Computed values

HSE06 gives AgCrO2 (Cmcm) a volume of 12.0 Å³ per atom. As measured, AgCrO2 (R-3m) has a volume of 11.90 Å³/atom (diffraction).

r2SCAN predicts that Y2Mg3 (P4/mmm) has a shear modulus of 25.8 GPa, a Young's modulus of 64.4 GPa, a Poisson ratio of 0.25, a density of 3.12 g/cm³, a hydrostatic bulk modulus of 42.5 GPa and a universal anisotropy index of 2.1.

r2SCAN gives MoRuP2 (P63/mmc) a nearest neighbours (Ru–P) of 2.40 Å and a nearest neighbours (Mo–P) of 2.46 Å.

r2SCAN predicts that ScNi4Cd (F-43m) has a plasma frequency of 3.85 eV, a rms Fermi velocity of 3.52 ×10⁵ m/s and a resistivity times mean free path of 12.1 ×10⁻¹⁶ Ω m².

r2SCAN predicts that BaTb2O4 (Pnma) has a volume of 15.8 Å³ per atom.

r2SCAN+rVV10 predicts that InSiS3 (P-31m) has a net magnetic moment of 0.00 μB per atom.

PET-MAD-S 1.6 (machine-learned potential) gives SrBeSbH (P3m1) (+1.5% uniaxial strain along [0001]) a volume of 19.3 Å³ per atom.

r2SCAN predicts that Ca2Ni6P5 (Pmmn) has a volume of 15.5 Å³ per atom.

r2SCAN predicts that IrPTe (R3) (temperature: 300) has a lattice thermal conductivity along c at 300 K by the Boltzmann equation in r2SCAN of 32.12 W/(m K) and a rise in the lattice thermal conductivity in r2SCAN at 300 K with one isotope of each element of 7.4 %.

r2SCAN+SOC gives Ra2MnB6O12 (R-3) a magnetic anisotropy constant of 0.021 MJ/m³, a magnetic anisotropy energy of 0.033 meV per magnetic atom and a spin magnetisation of 0.23 T.

HSE06 gives the Sn–vacancy pair in diamond-cubic Ge (Fd-3m) a binding energy (positive if they attract) (Sn_Ge(0) + v_Ge(-1) → Sn_Ge–v_Ge(-1)) of 0.93 eV and a binding energy (positive if they attract) (Sn_Ge(0) + v_Ge(-2) → Sn_Ge–v_Ge(-2)) of 0.92 eV.

r2SCAN predicts that CsSrIrH6 (P312) has an electron density of states mass of 0.67 m_e, an effective density of conduction states at 300 K of 1.4e+19 per cm³, a distance to the next conduction band of 1.93 eV, a hole mass of 36 m_e, a hole density of states mass of 33 m_e and an effective density of valence states at 300 K of 4.8e+21 per cm³.